Task: estimate the r2SCAN+rVV10 result for C12H10Cl3P (C2/c, no. 15).
Answer: average volume per atom 12 Å³/atom

Task: estimate the DFT-r2SCAN result for Ca5Pd4Pt (P4/mmm, no. 123).
Answer: calculated energy band gap 0.0 eV

Task: estimate the SCAN result for lacunar spinel GaNb4S8.
Answer: lattice parameter along the a axis 10.021 Å
In experiments on GaNb4S8 (F-43m), a = 9.985 Å (293 K, diffraction).

Task: estimate the DFT-r2SCAN result for TiMoSi (Pnma, no. 62).
Answer: wavelength of the reflectance dip 430 nm and R at the reflectance dip 50 %

Task: estimate the G0W0+BSE result for PdCdF6 (R-3, no. 148).
Answer: energy of the first bright exciton 3.952 eV

Q: What does r2SCAN with HSE06 band edges give for V_Sr in strontium dioxide (C2/c, no. 15) (remark: further charges may be stable)?
A: The number of unpaired electrons (q = 0) is 2, the number of unpaired electrons (q = -1) is 1 and the number of unpaired electrons (q = -2) is 0.00.

Task: estimate the r2SCAN+rVV10 result for NbVS4 (Pm, no. 6).
Answer: niobium electric field gradient (Vzz) -9.51 ×10²¹ V/m², Nb-site field-gradient asymmetry parameter 0.20, unsigned quadrupole coupling constant (QCC) of Nb 73.6 MHz, highest zero-field quadrupole resonance frequency of the Nb nuclei 12.2 MHz, vanadium electric field gradient (Vzz) -4.86 ×10²¹ V/m² and V-site field-gradient asymmetry parameter 0.58

Q: What does DFT-HSE06 give for the (010) face of Cs2Mn3Te4 (Ibam, no. 72) (Mn termination above CsTe2, from the bulk band edges)?
A: The surface IP is 5.7 eV.